According to r²SCAN, AgSb6PTe2 in R-3m has an average C_abs/V of a small sphere in water (λ = 700–1350 nm) of 1.3 μm² per μm³ and an average C_abs/V of a small sphere in water (λ = 400–700 nm) of 5.1 μm² per μm³.
According to GGA-PBE, AuInO2 in P6_3/mmc (remark: doubtful) has a density of electronic states g(E) within roughly 0.2 eV on either side of the Fermi level of 0.060 states/eV per atom.
At the r²SCAN+rVV10 level, MgV2N4 in P-3m1 shows an average volume per atom of 11.0 Å3/atom.
In experiments on CdTe (F-43m), the highest zone-centre phonon is 141 cm⁻¹ (Raman scattering). At the PET-OMAD-S (machine-learned potential) level, zinc-blende cadmium telluride in F-43m (remark: without LO-TO splitting) shows a maximum zone-center phonon frequency (no LO-TO splitting) of 143 cm⁻¹.
At the r²SCAN level, Li4Al2Si in R-3m shows a formation enthalpy of -0.20 eV per atom.
At the r²SCAN level, Na5V3O8 in F222 shows a theoretical density of 3.89 g cm⁻³, a formation energy ΔEcp relative to the most competing phases of 91 meV per atom and a cohesive energy (E_coh) of 4.91 eV per atom.
According to r²SCAN+U, BaMo2O4 in P2/c has a formation enthalpy of -2.28 eV per atom.
According to a learned potential, quasi-harmonic to first order, on a structure that the potential relaxed and DFT didn't, BaAu4As12 in Im-3 has an average linear thermal expansion coefficient at 300 K (machine-learning potential) of 8.5 ppm/K, a MLIP-predicted mean CLTE, 300 K to 1000 K of 8.7 ppm/K, a mean Grüneisen constant at 300 K using a machine-learned force field of 1.18, a (∂P/∂T)_V at 300 K from a machine-learned interatomic potential of 2.21 MPa/K, a linear thermal expansion coefficient along the a axis at 300 K from a machine-learning potential of 8.5 ppm/K and a MLIP-predicted axial thermal expansion coefficient αb at 300 K of 8.5 ppm/K.
According to HSE, GaAlSb2 in R3m has a calculated direct gap Eg^dir of 1.05 eV.
At the r²SCAN level, RaNbO3 in P6_3/mmc shows a theoretical density of 8.06 g cm⁻³ and a cohesive energy (E_coh) of 6.26 eV per atom.
In experiments on PbO (phase not stated), the formation enthalpy is -217.86 kJ/mol (298 K). At the r²SCAN+rVV10 level, PbO in Pnma shows a formation enthalpy of -1.24 eV per atom.
At the r²SCAN+U level, NiAuF6 in R-3 shows a magnetization M of 0.12 μ_B/atom.